Simulation summary

When a (001) film of Ta2Pt4Ni3 (about 8 Å thick (on the ordered crystal's own axes), with Cu for the outermost Ni) is calculated with DFT-r2SCAN, the density of states within about 0.2 eV of the Fermi level is 0.740 states/eV per atom.
When AuSi₄As₂ in C2/m, #12 is calculated with r²SCAN+SOC, the density of states within about 0.2 eV of the Fermi level is 0.270 states/eV per atom.
When CrSe in P6₃/mmc, #194 is calculated with DFT-PBEsol, the density of states within about 0.2 eV of the Fermi level is 0.760 states/eV per atom, the spin polarisation near the Fermi level is 42.78 %, the largest spin moment on one atom is 3.158 μB, the magnetocrystalline anisotropy (positive for an easy axis) is -0.082 meV/atom, the magnetocrystalline anisotropy per volume (positive for an easy axis) is -0.767 MJ/m³ and the orbital moment of the most magnetic element is -0.006 μB. When CrSe (P63/mmc) is measured, the ordered moment is 2.9 μB (powder, for Cr, in the basal plane, neutron diffraction).
We ran DFT (LDA) on NiTiSi in P6₃mc, #186 and found that its density of states within about 0.2 eV of the Fermi level is 0.314 states/eV per atom.
When Co2AlSi2 in P-3m1 (+1.5% biaxial strain in the (10-10) plane) is calculated with HSE12s, the density of states within about 0.2 eV of the Fermi level is 0.218 states/eV per atom, the energy relative to the unstrained cell is 7.362 meV/atom and the mean in-plane stress, positive in tension is 6.542 GPa.
When Ag₂CuZr in I4/mmm, #139 is calculated with DFT-PBEsol, the density of states within about 0.2 eV of the Fermi level is 0.651 states/eV per atom, the mean Fermi velocity is 3.693 10⁵ m/s, the shear modulus (Hill average) is 32.23 GPa, the Young's modulus (Hill average) is 89.40 GPa, the elastic constant C11 is 150.8 GPa and the elastic constant C12 is 120.4 GPa.
When a (010) film of NiCu2Al2 (about 7 Å thick ({001} on the underlying tetragonal axes)) is calculated with DFT-r2SCAN (remark: doubtful), the density of states within about 0.2 eV of the Fermi level is 0.338 states/eV per atom.
When half-Heusler BiPdDy is calculated with PBEsol+U+SOC (remark: not the ground state), the density of states within about 0.2 eV of the Fermi level is 0.057 states/eV per atom, the largest spin moment on one atom is 4.891 μB and the largest orbital moment on one atom, in size is 2.199 μB.